First-principles data

DFT (PBEsol) gives AgMnTe2 (Cm) an energy of formation of -0.02 eV/atom.
DFT (PBEsol) predicts that high-temperature hexagonal BaAl2O4 (+1.5% axial strain along [1-100] at fixed cross-section) has a computed band gap of 3.89 eV. In the lab, BaAl2O4 (P63) shows an optical gap of 6.5 eV (roughly, at 10 K, by ultraviolet excitation spectroscopy, on a powder).
DFT-LDA predicts that Rb2LiCrH6 (P-3m1) has a net moment of 0.30 μB/atom.
AK13 predicts that Sr4SiGeO8 (F222) (remark: doubtful) has a hole mass (harmonic mean over directions) of 3.623 m_e.
HSE06 hybrid DFT gives VIBr3 (Pmn21) a sizes of the largest moments within atomic spheres (V) of 1.01 μB.
r2SCAN meta-GGA gives TiRhIrCu (F-43m) a volume of 13.7 Å³/atom.
r2SCAN+rVV10 predicts that La4Bi4O3S8F (I-42m) has a unscreened plasma energy of free electrons of 2.91 eV, a least unscreened plasma energy over polarisations of 0.15 eV, a lowest plasmon of 1.30 eV, a width of clear window above plasmon of 0.26 eV, a sunlight absorbed by an opaque piece of 61 % and a daylight through a 10 nm film of 43 %.
r2SCAN + spin-orbit coupling predicts that Si(SeO3)2 (P21/c) has a valence spin splitting of 0.00 meV, a valence spin splitting coefficient α of 0.00 eV Å, a conduction spin splitting of 0.00 meV and a conduction spin splitting coefficient α of 0.00 eV Å.
r2SCAN meta-GGA gives YPd4Si2 (P42/mnm) a field gradient Vzz (Y) of 4.64 ×10²¹ V/m², a field gradient's asymmetry (Y) of 0.74, a field gradient Vzz (Pd) of -5.17 ×10²¹ V/m², a field gradient's asymmetry (Pd) of 0.50, a quadrupole coupling size (Pd) of 82.6 MHz and a highest NQR line (Pd) of 23.7 MHz.
r2SCAN meta-GGA predicts that Zr2NiSi3 (Fmmm) has a mean Bader basin volume (Zr) of 14.1 Å³, a mean Bader basin volume (Ni) of 16.0 Å³ and a mean Bader basin volume (Si) of 16.9 Å³.
DFT (PBEsol) gives Cs2NaZnF6 (Fm-3m) a volume of 16.4 Å³/atom.
MACE-MPA-0 (machine-learned potential) predicts that HgZnSe2 (Pna21) (remark: without LO-TO splitting) has a top optical phonon of 195 cm-1.
r2SCAN+U predicts that Li5TiCl8 (Cmmm) has a computed band gap of 1.95 eV.
r2SCAN meta-GGA predicts that Sr2Pt7ZnP3 (I-4m2) has a states at the Fermi level of 0.41 per eV per atom.
r2SCAN meta-GGA gives a (100)-oriented surface of ScPdPtGa (F-43m) (terminated by half a layer of PdPt over ScGa) an outer atoms move out from slab middle (Pd) of -0.19 Å and an outer atoms move out from slab middle (Pt) of -0.24 Å.
r2SCAN meta-GGA predicts that ScZrAu2Ga2 (P-6m2) has an electrons per atom (filled shells, Ga 4s) of 1.2, a band centre from the Fermi level (filled shells, Ga 4s) of -6.85 eV, an electrons per atom (filled shells, Ga 4p) of 2.6 and a band centre from the Fermi level (filled shells, Ga 4p) of -2.91 eV.
r2SCAN meta-GGA predicts that pyrite-type ZnO2 (temperature: 300 K) has a cubic forces at classical thermal displacements percent of harmonic of 18, a four phonon percent of heat carrying phonons scattering of 6 and a tunnelling percent of conductivity of 3.
HSE06 hybrid DFT gives a missing S atom in LiAg2PS4 (I-42m) a transition level above valence band (+2/+1) of 0.25 eV, a transition level below conduction band (+2/+1) of 2.51 eV, a transition level above valence band (+1/0) of 0.45 eV and a transition level below conduction band (+1/0) of 2.31 eV.
r2SCAN+rVV10 predicts that C2H7NS (Cc) has a volume of 9.3 Å³/atom. As measured, C2H7NS (Cc) has a volume of 9.54 Å³/atom (193 K, diffraction).
r2SCAN meta-GGA predicts that LaFe2C2 (I4/mmm) has an energy of formation of -0.12 eV/atom.
HSE06 hybrid DFT gives infinite-layer CaCuO2 a computed band gap of 2.37 eV. When it is measured, the band gap is 1.5 eV.
r2SCAN meta-GGA predicts that Zn2SiO4-V (Imma) has a rms displacement along one axis at 298 K (Zn) of 0.077 Å, a rms displacement along one axis at 298 K (Si) of 0.059 Å and a rms displacement along one axis at 298 K (O) of 0.073 Å.
r2SCAN meta-GGA predicts that YRu2Al2B (P4/mmm) has a bulk modulus of 155 GPa.
r2SCAN meta-GGA predicts that Al5GaNP3As2 (Pm) has an energy of formation of -0.62 eV/atom.